Calculations on YMgPt2Ga2 in P-3m1 with DFT-r2SCAN yield a plasma frequency of 6.01 eV, a rms Fermi velocity of 7.57 ×10⁵ m/s, a resistivity times mean free path of 10.7 ×10⁻¹⁶ Ω m², a lowest plasma frequency of 5.45 eV, a highest plasma frequency of 6.28 eV and a resistivity times mean free path along best axis of 10.4 ×10⁻¹⁶ Ω m². Calculations on Au2Bi2Sb in R-3m with r²SCAN+rVV10 yield a mean Bader basin volume (Au) of 24.4 Å³, a mean Bader basin volume (Bi) of 28.2 Å³ and a mean Bader basin volume (Sb) of 22.6 Å³. Calculations on Rb3Co(NO3)Cl4 in Pnma with DFT-HSE06 yield a calculated band gap of 4.83 eV. With DFT-r2SCAN, we obtain for Ta5Mn3 in P4/mmm a bulk modulus of 240 GPa. With Monte Carlo on r²SCAN's valleys, we obtain for Ca3GaN3 in P63/m (bands: r2scan, direction: fastest, kelvin: 300, field: 300, length: 50) a maximum drift velocity of electrons of 2.06 10⁷ cm/s, a field at which electrons reach 90% of their maximum velocity of 120 kV/cm, a field at the electrons' peak velocity of 160 kV/cm, a fall of the electrons' velocity between the field of its maximum and twice that field of 43 %, a drift velocity of electrons at 300 kV/cm of 1.31 10⁷ cm/s and a mean energy of electrons at 300 kV/cm of 0.535 eV. With HSE06 + SOC, we obtain for free holes in CaLaNS in R3m a Seebeck coefficient at 600 K (doping 1e+18 per cm³) of 827 μV/K, a Seebeck coefficient at 600 K (doping 1e+19 per cm³) of 628 μV/K, a Seebeck coefficient at 600 K (doping 1e+20 per cm³) of 430 μV/K and a Seebeck coefficient at 600 K (doping 1e+21 per cm³) of 237 μV/K. Calculations on BaRh2Al9 in P6/mmm with DFT-r2SCAN yield a plasma frequency of 3.43 eV, a rms Fermi velocity of 8.36 ×10⁵ m/s, a resistivity times mean free path of 35.6 ×10⁻¹⁶ Ω m², a lowest plasma frequency of 2.93 eV, a highest plasma frequency of 4.25 eV and a resistivity times mean free path along best axis of 25.1 ×10⁻¹⁶ Ω m². With r²SCAN with HSE06 band edges, we obtain for Ge vacancy in Ba2Ge in Pnma (in the growth that favours it most) (remark: further charges may be stable) a formation energy with Fermi level in mid gap of 0.11 eV. Calculations on Sc2CuSe in Cmcm with DFT-r2SCAN yield a formation energy of -1.03 eV per atom. Calculations on Ba4As2O in Cmce with r²SCAN+rVV10 yield a field gradient Vzz (As) of -5.71 ×10²¹ V/m², a field gradient's asymmetry (As) of 0.05, a quadrupole coupling size (As) of 43.0 MHz, a highest NQR line (As) of 21.5 MHz, a field gradient Vzz (O) of 4.74 ×10²¹ V/m² and a field gradient's asymmetry (O) of 0.02. Calculations on C10H16Cl2N4O8 in P-1 with r²SCAN + SOC yield a valence spin splitting of 0.00 meV, a valence spin splitting coefficient α of 0.00 eV Å, a conduction spin splitting of 0.00 meV and a conduction spin splitting coefficient α of 0.00 eV Å. Calculations on Zn2MnSbO6 in P1 with r²SCAN+U and HSE06 yield a highest polar longitudinal frequency of 754 cm-1. With r²SCAN+rVV10, we obtain for a (111)-oriented NaHgAs surface in Fddd a surface energy of 0.48 J/m². With r²SCAN+D3(BJ), we obtain for a two-dimensional structure of ordered GaTe0.375Se0.625 in Cm (number of layers: 2) a cleavage energy of 0.29 J/m². As measured, BS (R-3m) has a hole mass of 0.93 m_e (in the basal plane, 295 K, micro-ARPES). With r²SCAN+rVV10, we obtain for rhombohedral BS an electron density of states mass of 2.8 m_e, an effective density of conduction states at 300 K of 1.2e+20 per cm³, a distance to the next conduction band of 0.46 eV, a hole mass of 0.60 m_e, a hole density of states mass of 0.93 m_e and an effective density of valence states at 300 K of 2.2e+19 per cm³. With r²SCAN+U, we obtain for the (100) face of liebenbergite (Ni2SiO4) (Ni termination above 2 O) an empty surface states below conduction bottom of 1.31 eV and a tensile surface stress averaged over directions of -1.4 N/m.